First-principles data

With PBEsol with the coupling to phonons, we obtain for CGeTi<sub>2</sub> MAX phase in P6<sub>3</sub>/mmc, No. 194 a γ of 5.69 mJ/(mol K²). In experiments on CGeTi2 (P63/mmc), the Sommerfeld coefficient is 4.8 mJ/(mol K²) (at low temperatures, from the heat capacity).

With PBEsol with the coupling to phonons, we obtain for B<sub>2</sub>LaRh<sub>3</sub> in P6/mmm, No. 191 a γ of 12.26 mJ/(mol K²). When B2LaRh3 (P6/mmm) is measured, the Sommerfeld coefficient is 11.82 mJ/(mol K²) (from the heat capacity, on a polycrystal).